[r2SCAN] InAuPr (space group P6̄2m, No. 189): EPC constant λ = 0.36, proportion of the total e-ph coupling strength λ carried by the three lowest-lying branches = 32 %, superconducting transition temperature neglecting 4f magnetic moments = 0.00 K, SC transition temperature including gap anisotropy in the absence of 4f moments = 0.13 K, electronic specific heat coefficient γ including electron-phonon enhancement = 4.7 mJ/(K² mol of formula units), density of states at the Fermi level for both spins = 0.49 per eV per atom
[r2SCAN] GaInSc₂O₆ (space group P3̄m1, No. 164), -1% uniaxial strain along [0001]: minimum optical phonon frequency ω_min at the Γ point (imaginary modes negative) = 80.90 1/cm
[r2SCAN] Sr₂Rb₂TeO₆ (space group C2/m, No. 12): mean net atomic charge of Rb from Bader analysis = 0.85 e, mean net atomic charge of Sr from Bader analysis = 1.59 e, mean net atomic charge of Te from Bader analysis = 3.32 e, mean net atomic charge of O from Bader analysis = -1.37 e
[r2SCAN] tetragonal CaTiO3 (space group I4/mcm), (100) surface, ending in O over CaTiO, from the bulk band edges: surface ionization energy = 6.59 eV
[r2SCAN] Ga₂Ni₂Mg (space group P3̄m1, No. 164): compression modulus = 114 GPa
[mBEEF] GeSn₃S₅Te₃ (space group P3m1, No. 156), on the lattice of ZrSn3S5Te3: calculated band gap = 0.00 eV
[r2SCAN] YCo2Zn9 (space group I41/amd): Y-site Vzz = 0.18 ×10²¹ V/m², EFG asymmetry parameter η at the Y site = 0.00, Co-site Vzz = -6.16 ×10²¹ V/m², EFG asymmetry parameter η at the Co site = 0.68, absolute value of the nuclear quadrupole coupling constant of cobalt = 62.5 MHz, highest pure quadrupole resonance frequency of cobalt = 12.7 MHz
[r2SCAN+rVV10 with HSE06 band edges] GaAlSb2 (space group P-4m2), interstitial H: ε(+/−) − Ev = 0.41 eV, Ec − ε(+/−) = 0.68 eV
[LDA] WC (space group Fm3̄m, No. 225): compression modulus = 403 GPa; vs experimental value: WC (P-6m2): bulk modulus = 411.8 GPa (powder, synchrotron XRD in a diamond anvil cell to 50 GPa)
[r2SCAN] Rh₃Ca₂Ge (space group R3̄m, No. 166): avg. Bader vol. (Ca) = 12.7 Å3, avg. Bader vol. (Rh) = 21.0 Å3, avg. Bader vol. (Ge) = 17.1 Å3
[HSE06] Ag₂Pd₉Cr (space group P4/mmm, No. 123), lithium incorporated on the palladium sublattice (site 1 of 4), 1 in 18 (remark: not the ground state): average DOS within approximately ±0.4 eV of the Fermi level = 0.482 states/eV per atom, spin polarization near the Fermi level = 41.26 %, net spin magnetisation per cell = 4.234 μ_B, maximum local spin moment = 3.594 μ_B
[r2SCAN] GaPdIrMg (space group Pmmm, No. 47): Ga 4p orbital occupancy per atom = 2.4, Ga 4p-band center vs. EF (occupied states) = -4.38 eV